Calculated properties

## As3 Si1 Th4 (P2/c)
r²SCAN+rVV10 results
V/N: 27 Å^3/atom

## Ni3Cu3Ga2 (Pmmm), +1.5% biaxial strain in the (010) plane
r²SCAN results
V/N: 12 Å^3/atom

## ordered Hf0.75Zr0.25O2 (P-4m2), biaxial ε_∥ = -0.75%, (100) plane
PET-MAD-S 1.6+D3(BJ) (machine-learned potential) results
V/N: 11 Å^3/atom

## K1 Na1 O3 Ti1 (C2/c)
r²SCAN+rVV10 results
V/N: 14 Å^3/atom

## Bi2 La2 P1 Sb1 Y2 (P2/m), biaxial ε_∥ = +2.4%, (100) plane
GGA-PBEsol results
V/N: 31 Å^3/atom

## Hf1 Ni1 Zr1 (Fddd)
r²SCAN results
V/N: 18 Å^3/atom

## YGa4 (Imma)
GGA-PBEsol results
V/N: 18 Å^3/atom

## In1 Rh2 Ti2 (P4/mbm)
r²SCAN results
V/N: 16 Å^3/atom

## GeSi5 (P-3m1), +2% uniaxial strain along [0001]
GFN1-xTB (tight binding) results
V/N: 23 Å^3/atom

## HfNbNiGe2 (C2/m)
GGA-PBEsol results
V/N: 15 Å^3/atom

## ordered Ta0.2Nb0.8Ru (P2/m), +0.8% strain applied along the [001] axis
GGA-PBEsol results
V/N: 16 Å^3/atom

## potassium hexafluoroantimonate(V) (R-3)
MS-B86bl results
V/N: 18 Å^3/atom

## Hg1 P1 Rb1 (P4/nmm)
optPBE-vdW results
V/N: 29 Å^3/atom

## Al5 In7 Sn3 Zr5 (F222)
LDA results
V/N: 20 Å^3/atom

## strontium gallate (Fd-3m)
MACE-MPA-0 (machine-learned potential) results
V/N: 13 Å^3/atom
measured: SrGa2O4 (P21/c): volume = 14.42 Å³/atom (diffraction)

## carbon disulphide (Pbcn), under an applied pressure of 1.5 GPa
r²SCAN+D3(BJ) results
V/N: 23 Å^3/atom